{"compound": "tetragonal UAgLi₂O₄", "space_group": "I4/mmm, No. 139", "method": "r2SCAN+U", "volume [Å³/atom]": 12.1}
{"compound": "tetragonal ReLiO₄", "space_group": "I4₁/a, No. 88", "method": "r²SCAN", "volume [Å³/atom]": 12.8, "expt.": "ReLiO4 (P-1): volume = 14.47 Å³/atom (diffraction)"}
{"compound": "NiAs-type TiAs", "space_group": "P6₃/mmc, No. 194", "method": "PBEsol", "calculated band gap [eV]": 0.00}
{"compound": "monoclinic ZnCa₂Ge", "space_group": "P2₁/m, No. 11", "method": "BEEF-vdW", "density [g/cm³]": 3.50, "states at Fermi level [per eV per atom]": 0.09}
{"compound": "orthorhombic FeMnS₂", "space_group": "Pmc2₁, No. 26", "method": "r²SCAN", "energy of formation [eV/atom]": -0.80}
{"compound": "cubic InCu₄Ho", "space_group": "F4̄3m, No. 216", "method": "r²SCAN", "remark": "4f levels left out", "calculated band gap [eV]": 0.00}
{"compound": "orthorhombic SeIBr₂", "space_group": "Imm2, No. 44", "system": "wavelength: 633, thickness: 10", "method": "r²SCAN", "least plasma energy over polarisations [eV]": 0.19, "ratio of the second-greatest to the greatest of the three principal plasma energies": 0.07, "width of the clear window above the lowest plasmon [eV]": 3.29, "reflectance at 633 nm [%]": 53, "plasmonic quality −ε1/ε2 at 633 nm": 0.00, "lightness L*": 78}
{"compound": "cubic Tl₃CsI₄", "space_group": "Pm3̄m, No. 221", "method": "G0W0 with spin-orbit coupling", "calculated band gap [eV]": 3.38}
{"compound": "2H delafossite GaCuO₂", "method": "PBEsol", "calculated smallest direct gap [eV]": 1.706, "expt.": "GaCuO2 (Pna21): band gap = 1.47 eV (powder, diffuse reflectance absorption edge)"}
{"compound": "tetragonal Zn₂Mg₅Y₅La₃", "space_group": "I4mm, No. 107", "method": "r²SCAN", "energy of formation [eV/atom]": -0.17}
{"compound": "Ca3Ni2Se2", "space_group": "R-3m", "method": "r²SCAN", "calculated least direct gap [eV]": 0.31}
{"compound": "delafossite ScCuO2", "space_group": "R-3m", "method": "revPBE", "calculated smallest direct gap [eV]": 2.266, "expt.": "optical gap = 3.88 eV (3-layer polytype, powder, UV-vis absorption spectra)"}